Calculated properties

formula; space group; theory; result; experiment
TiCu2Al; Pm-3m; PBEsol+DMFT; linear specific heat coefficient γ 17.756 mJ/(mol K²); -
ZrRuAl2; F-43m; PBEsol; "lowest optical-branch frequency at the BZ center (negative for an imaginary mode) 161.1 1/cm; mean linear thermal expansivity at 300 K 9.961 ppm/°C; average Grüneisen parameter at 300 K 1.999; C_p(300 K) 91.44 J/(mol K); entropy at 298.15 K 109.60 J/(mol K)"; -
trigonal Sn6InBa2; P-3m1; r2SCAN; "energy above the hull (EAH) 46 meV/atom; cohesive energy 3.32 eV atom⁻¹; density of states at the Fermi level 0.41 per eV per atom; Sommerfeld parameter γ from the bare DOS at E_F 8.73 mJ/(mol K²); ρ_calc 6.53 g/cc; ΔE_f with SOC -0.431 eV atom⁻¹"; -
tetragonal GaRh2Mg2Sc5; P4/mbm; r2SCAN; "energy above the hull (EAH) 67 meV/atom; cohesive energy 4.27 eV atom⁻¹; density of states at the Fermi level 0.83 per eV per atom; Sommerfeld parameter γ from the bare DOS at E_F 19.6 mJ/(mol K²); ρ_calc 4.36 g/cc"; -
monoclinic Zn5PtMg6; P2/m; r2SCAN; "energy above the hull (EAH) 71 meV/atom; cohesive energy 2.18 eV atom⁻¹; density of states at the Fermi level 0.27 per eV per atom; Sommerfeld parameter γ from the bare DOS at E_F 7.7 mJ/(mol K²); ρ_calc 5.47 g/cc; ΔE_f with SOC -0.231 eV atom⁻¹"; -
orthorhombic Pu2US5; Pnma; r2SCAN; "energy above the hull (EAH) 0.0 meV/atom; cohesive energy 5.39 eV atom⁻¹; density of states at the Fermi level 0.34 per eV per atom; Sommerfeld parameter γ from the bare DOS at E_F 6.40 mJ/(mol K²); ρ_calc 8.34 g/cc; ΔE_f with SOC -2.033 eV atom⁻¹"; -
orthorhombic GaZn2Y2; Cmmm; r2SCAN; "energy above the hull (EAH) 95 meV/atom; cohesive energy 3.29 eV atom⁻¹; density of states at the Fermi level 0.74 per eV per atom; Sommerfeld parameter γ from the bare DOS at E_F 8.70 mJ/(mol K²); ρ_calc 5.99 g/cc"; -
tetragonal Rh2BaP2; I4/mmm; r2SCAN; "energy above the hull (EAH) 0.0 meV/atom; cohesive energy 5.04 eV atom⁻¹; density of states at the Fermi level 0.66 per eV per atom; Sommerfeld parameter γ from the bare DOS at E_F 7.75 mJ/(mol K²); ρ_calc 6.78 g/cc"; Sommerfeld coefficient 9.2 mJ/(mol K²) (from 0.5 to 1.0 K, by heat capacity, on single crystals)
trigonal PtFe8Ti3; P3m1; r2SCAN; "energy above the hull (EAH) 55 meV/atom; cohesive energy 4.98 eV atom⁻¹; density of states at the Fermi level 0.74 per eV per atom; Sommerfeld parameter γ from the bare DOS at E_F 21.0 mJ/(mol K²); ρ_calc 8.27 g/cc; ΔE_f with SOC -0.221 eV atom⁻¹"; -
orthorhombic CoYO3; Pnma; r2SCAN+U; "C_V at 50 K 8.0 J/(mol K); C_V at 100 K 30.5 J/(mol K); C_V at 200 K 70.0 J/(mol K); C_V at 298 K 92.5 J/(mol K); C_V at 600 K 115.0 J/(mol K); C_V at 1000 K 121.0 J/(mol K)"; -
cubic GaTi3C4; Pm-3m; r2SCAN, harmonic, at constant volume; harmonic heat capacity C_V at 298 K (r2SCAN) 146.4 J/(mol K); -
monoclinic FeRhP2; P21/m; PBEsol+DMFT; linear specific heat coefficient γ 2.476 mJ/(mol K²); -
Ba2YAuO6; Fm-3m; r2SCAN; "lattice vibrational entropy at 50 K 22 J/(mol K); lattice vibrational entropy at 100 K 76 J/(mol K); lattice vibrational entropy at 200 K 175 J/(mol K); lattice vibrational entropy at 298 K 251 J/(mol K); lattice vibrational entropy at 600 K 407 J/(mol K); lattice vibrational entropy at 1000 K 530 J/(mol K)"; -
tetragonal Ru2MgCaGe2; P4mm; r2SCAN; "energy above the hull (EAH) 16 meV/atom; cohesive energy 4.51 eV atom⁻¹; density of states at the Fermi level 0.40 per eV per atom; Sommerfeld parameter γ from the bare DOS at E_F 5.58 mJ/(mol K²); ρ_calc 6.02 g/cc"; -
Mg5Ga2Al; P63/mmc; r2SCAN; "energy above the hull (EAH) 83 meV/atom; cohesive energy 2.27 eV atom⁻¹; density of states at the Fermi level 0.27 per eV per atom; Sommerfeld parameter γ from the bare DOS at E_F 5.04 mJ/(mol K²); ρ_calc 2.84 g/cc"; -
trigonal GaMnMoN; P-3m1; r2SCAN; "energy above the hull (EAH) 121 meV/atom; cohesive energy 4.43 eV atom⁻¹; density of states at the Fermi level 0.56 per eV per atom; Sommerfeld parameter γ from the bare DOS at E_F 5.32 mJ/(mol K²); ρ_calc 7.99 g/cc"; -